DFT results

* monoclinic NaCrVSe₄ (space group Pm): r2SCAN volume 23.0 Å³/atom
* rhombohedral InGeTe₂ (space group R-3m): SCAN volume 28.0 Å³/atom
* tetragonal YTi₂AlC (space group P4/mmm): SCAN+rVV10 volume 17.1 Å³/atom
* monoclinic P₂N₆H₁₀S (space group P2₁/c): r²SCAN+rVV10 volume 9.3 Å³/atom
* tetragonal TiNbAl₆ (space group P4/mmm): r2SCAN volume 15.7 Å³/atom
* monoclinic Bi₂WO₇ (space group Cc): r²SCAN+rVV10 volume 15.5 Å³/atom
* orthorhombic IrGe₂ (space group Cmce): r2SCAN volume 16.4 Å³/atom
* tetragonal Ag₄Sc (space group I4/m): PET-MAD-S 1.6 (machine-learned potential) volume 17.9 Å³/atom; vs measured: volume = 17.58 Å³/atom (diffraction)
* C5H6ClN3 (space group P21/c): r²SCAN+rVV10 volume 9.6 Å³/atom; vs measured: volume = 10.99 Å³/atom (296 K, diffraction)
* tetragonal ordered AgGa₀.₅Al₀.₅Te₂ (space group I-4): r²SCAN+rVV10 volume 30.3 Å³/atom
* cubic LiZrPtGa (space group F-43m), +1.5% biaxial strain in the (001) plane: PBEsol volume 15.6 Å³/atom
* Al2AsSb (space group P3m1), -1% biaxial strain in the (0001) plane: r2SCAN volume 25.7 Å³/atom
* orthorhombic K₂U₇O₂₂ (space group Pbam): r2SCAN volume 16.0 Å³/atom; vs measured: volume = 15.79 Å³/atom (diffraction)
* Zr6Ta2NbC2N7 (space group P63mc): r2SCAN volume 11.7 Å³/atom
* orthorhombic SiP2 (space group Pbam): r²SCAN+rVV10 volume 20.7 Å³/atom; vs measured: SiP2 (Pa-3): volume = 15.28 Å³/atom (diffraction)
* triclinic Hg₂CdMnO₆ (space group P-1): r²SCAN+U volume 15.2 Å³/atom
* rhombohedral ZrMnZn₃Hg (space group R3m): SevenNet-l3i5 (machine-learned potential) volume 17.3 Å³/atom
* monoclinic LaLuTe₃ (space group P2₁/m): r²SCAN+rVV10 volume 33.3 Å³/atom
* hexagonal TiCuGa (space group P6₃/mmc): r2SCAN volume 14.3 Å³/atom
* monoclinic HI₂ (space group C2/m): r²SCAN+rVV10 volume 36.6 Å³/atom
* tetragonal NaMg₂AlS₄ (space group I-4): r²SCAN+rVV10 volume 22.6 Å³/atom
* kesterite-type Cu₂ZnSnSe₄, +1.5% biaxial strain in the (110) plane: PET-OMat-S+D3(BJ) (machine-learned potential) volume 23.3 Å³/atom; vs measured: unstrained Cu2ZnSnSe4 (I-42m): volume = 22.93 Å³/atom (diffraction)
* C15 LaRh2 (space group Fd-3m): revPBE volume 19.3 Å³/atom; vs measured: volume = 18.63 Å³/atom (diffraction)
* monoclinic Pt₂BP₇F₂₄ (space group Pm): HSE06+D3 volume 16.7 Å³/atom
* HfPd5Zn (space group P4/mmm): r2SCAN volume 16.0 Å³/atom
* monoclinic RbEr(SeO₃)Cl₂ (space group P2₁/c): r2SCAN volume 23.7 Å³/atom
* Ho2Ti2O7 (space group Fd-3m), no spin: r2SCAN volume 11.6 Å³/atom
* rhombohedral Sr₄AuBi₂ (space group R-3m): r²SCAN+rVV10 volume 35.6 Å³/atom
* NiₓMn₁₋ₓTiO₃ (x = 0.75) (space group R-3), statistically disordered mixed crystal: r²SCAN+U volume 10.3 Å³/atom
* tetragonal Cu₂GaBS₄ (space group I-4), +3% uniaxial strain along [100]: r2SCAN volume 16.4 Å³/atom
* CoVRhSe4 (space group Cm): r2SCAN volume 18.2 Å³/atom
* Mo2Sb3 (space group R-3c): HSE06 volume 22.3 Å³/atom